DFT results

CuSiSO2 in Pmc21, at 2 GPa | r2SCAN+D3(BJ) (remark: doubtful: two programs disagree under rVV10) | b-axis lattice constant 5.884 Å | cell parameter along the c axis 7.827 Å
Cl in Cmce, no. 64, under uniaxial strain of +1.5% in the [100] direction | HSE06+D3 (remark: doubtful: the cell may not be fully relaxed) | b-axis lattice constant 4.440 Å | cell parameter along the c axis 8.429 Å | mass density 1.839 g/cm^3 | strain averaged over the two transverse directions -0.205 % [observed: Cl (Cmce): a = 6.29, b = 4.5, c = 8.21 Å (diffraction, on the paper's own axes); unstrained Cl2 (solid, Cmce): density = 2.03 g/cm³ (solid state)]
C10H16N2O3S4 in C2/c, no. 15 | r2SCAN+D3(BJ) (remark: doubtful: two programs disagree under rVV10) | b-axis lattice constant 3.984 Å
PdAg2O2 in Immm, no. 71 | DFT (PBEsol) | b-axis lattice constant 4.500 Å | cell parameter along the c axis 9.924 Å [observed: b = 4.555 Å (X-ray powder diffraction, on the paper's own axes)]